First-principles data

## tantalum(V) oxide (P-1, No. 2)
M06 results
calculated VBM–CBM gap: 5.65 eV
experiment: Ta2O5 (Amm2): band gap 4.0 eV (powder, diffuse reflectance)

## Zr3CN2 (P-3m1), (10-11) surface, ending in Zr over C and, on the other side, ending in N over Zr and N
r2SCAN results
surface energy γ̄ (mean of top and bottom surfaces): 2.21 J/m2
mean direction-averaged surface stress (tensile positive): 0.8 N/m

## Ba7Cu3H17 (P31c, No. 159)
r2SCAN shifted to the HSE06 gap results
calculated optical absorption onset relative to Eg: 0.48 eV
photon energy at which the direct absorption coefficient reaches 10 μm⁻¹: 3.44 eV
α_direct at λ = 589 nm: 0.00 per μm
photovoltaic efficiency limit of a 0.5 μm film from direct optical transitions: 5.3 %

## Cu9Fe9S16 (P-42m, No. 111)
PBEsol+DMFT at 600 K with a fixed double counting results
share of the density of states projected onto magnetic ions at the poorer gap edge in dynamical mean-field theory (0 if there is no gap or a wide band sets it): 0.00 %
mean long-time local moment on iron in dynamical mean-field theory: 2.78 Bohr magnetons

## Sr2Mg3ZnGe4 (P-4m2, No. 115)
r2SCAN results
position of the reflectivity dip: 680 nm
reflectance at the dip minimum: 37 %

## Zn2SnSe4 (I-4)
PBEsol results
V/N: 24.7 Å³ per atom

## manganese(II) metasilicate (C2/c, No. 15)
HSE06 results
phonon mean free path at 50% cumulative lattice thermal conductivity at 300 K (BTE, HSE06): 3.5 nm
Γ_4ph/Γ_total of heat-carrying modes (300 K, BTE, HSE06): 14.7 %

## Li4Ca(BO3)2 (Pnnm, No. 58), Be_B
HSE06 results
(1+/0) thermodynamic transition level above the valence band edge: 0.90 eV
(1+/0) thermodynamic transition level below the conduction band edge: 5.78 eV
(0/1−) thermodynamic transition level above the valence band edge: 1.28 eV
(0/1−) thermodynamic transition level below the conduction band edge: 5.40 eV